Formula, Symmetry, Case, Theory, Calculated band gap [eV], observed
Ir₂MnGa, P4/mmm, moments aligned ↑↑↓, OFR2, 0.00, -
MgLiP, F4̄3m, with the lattice vectors of LiMgAs, HSE06, 2.23, "unstrained MgLiP (F-43m): optical gap 2.43 eV (taken as a direct gap, at an unstated temperature)"
CdHgSBr, Cmmm, -, MS2, 0.00, CdHgSBr (orthorhombic): band gap 2.41 eV
Eu3NpO7, P-1, -, HSE06, 0.00, -